Calculations on yttrium indium nitride (Y$_2$InN$_3$) (space group P$\bar{3}$m1, #164) with optB88-vdW yield a bulk modulus of 156 GPa.

With MACE-MPA-0 (machine-learned potential), we obtain for MgCdO2 (space group Pm) a bulk modulus of 94 GPa.

With SCC-DFTB (tight binding), we obtain for diamond cubic silicon (at 8 GPa) a theoretical band gap of 2.08 eV. Experimentally, Si (diamond structure, Fd-3m) at ambient pressure has a band gap of 1.12 eV.

Calculations on the Rb-Au-Pb compound RbAu$_4$Pb (space group F$\bar{4}$3m, #216) with DFT (r2SCAN) yield a density of 13.22 g/cm³, an energy above competing phases of 149 meV/atom, a cohesive energy of 2.92 eV/atom and a states at Fermi level of 0.77 per eV per atom.

With DFT (r2SCAN), we obtain for potassium sodium chromium telluride (KNaCr$_2$Te$_4$) (space group Imma, #74) a density of 5.08 g/cm³, an energy above competing phases of 60 meV/atom and a cohesive energy of 2.98 eV/atom.

With DFT (PBE), we obtain for the (11-20) surface of Hf3ZrCN3 (space group R3m) (8.1 Å film) a surface energy of 2.88 J/m².

With DFT (PBE), we obtain for Na2La2Fe2Cl3 (space group P-3m1) a largest atomic moment of 1.21 μB, a magnetisation of 0.11 T, a size of the spin polarisation at Fermi level of 10 % and a lead of parallel spins over the best other order of 0.0 meV per magnetic atom.

With DFT (PBE), we obtain for ruthenium vanadium oxide (RuVO$_3$) (space group R3c, #161) a largest spin moment on one atom of 0.964 μB.

With DFT (r2SCAN), we obtain for AlB2-type molybdenum diboride a volume of 8.7 Å³ per atom. Measurements on it find a volume of 8.36 Å³/atom (diffraction).

With DFT (r2SCAN), we obtain for zirconium zinc germanide (ZrZnGe) (space group I4/mmm, #139) a volume of 17.4 Å³ per atom.

With r2SCAN+U, we obtain for barium tantalum molybdenum oxide (Ba$_2$TaMoO$_6$) (space group Fm$\bar{3}$m, #225) a density of 7.71 g/cm³ and an energy above competing phases of -78 meV/atom.

With DFT (r2SCAN), we obtain for Li2FePdO4 (space group P-1) a magnetic moment of 0.00 μB per atom.

With r2SCAN+rVV10, we obtain for nickel technetium oxide (NiTcO$_3$) (space group R$\bar{3}$, #148) (remark: the magnetic order is undecided) a magnetic moment of 0.00 μB per atom.

Calculations on the Ti-Au-Al compound TiAu$_2$Al (space group Fm$\bar{3}$m, #225) with DFT (PBEsol) yield a bulk modulus of 157 GPa.

Calculations on Li3CuSbO5 (space group P-1) with DFT (PBEsol) yield a density of 4.98 g/cm³.

Calculations on Y3IrI3 (space group P2_1/m) with r2SCAN+rVV10 yield a spin polarisation of the current, negative for the minority spin of 0.0 %, a root-mean-square Fermi velocity of 2.60 10⁵ m/s, a lowest plasma frequency of any direction of 0.35 eV, a resistivity times mean free path of 61.1 10⁻¹⁶ Ω m², a resistivity times mean free path, along the best axis of 29.4 10⁻¹⁶ Ω m² and a resistivity times mean free path, along the worst axis of 631.5 10⁻¹⁶ Ω m².

Calculations on SiC (space group P3m1) (at 7.5 GPa) with DFT (PBEsol) yield a lattice constant a of 3.048 Å, a lattice constant c of 12.47 Å, a density of 3.320 g/cm³, a mean distance to the nearest neighbour of 1.866 Å, a shortest distance from Si to its first shell of neighbours of 1.865 Å and a longest distance from Si to its first shell of neighbours of 1.874 Å. As measured, SiC (2H wurtzite, P63mc) at ambient pressure has a density of 3.2 g/cm³ (single crystal, X-ray density, X-ray diffraction).

With DFT (PBEsol), we obtain for L10 titanium aluminide (at 6 GPa) a change in volume of -4.444 %.

With DFT (r2SCAN), we obtain for magnesium tantalum nitride (MgTaN$_2$) (space group P6$_3$/mmc, #194) a magnetic moment of 0.00 μB per atom.

With DFT (PBEsol), we obtain for magnesium zinc oxide (MgZnO$_2$) (space group R3m, #160) an elastic constant C33 of 223.6 GPa, an elastic constant C44 of 36.23 GPa, a Poisson's ratio (Hill average) of 0.355, a longitudinal speed of sound in a polycrystal of 6.678 km/s, a transverse speed of sound in a polycrystal of 3.169 km/s and an elastic Debye temperature of 465.5 K.

Calculations on gadolinium gold silicide (GdAu$_2$Si$_2$) (space group I4/mmm, #139) with DFT (PBE) yield a density of 10.66 g/cm³, an energy above competing phases of -40 meV/atom, a cohesive energy of 4.37 eV/atom and a states at Fermi level of 0.32 per eV per atom.

Calculations on a sheet of 14H-CdI2 (space group P3m1) (3 layers) with PBE+D3(BJ) yield a surface ionization energy of 6.24 eV.

With SevenNet-0 (machine-learned potential), we obtain for Co3NiAl4 (space group Im-3m) a volume of 11.7 Å³ per atom.

Calculations on magnesium metagermanate ilmenite (at 4 GPa) with HSE06@PBE yield a theoretical band gap of 5.95 eV. When MgGeO3 (Pbca) at ambient pressure is measured, the optical gap is 5.68 eV (polycrystal, 295 K, diffuse reflectance).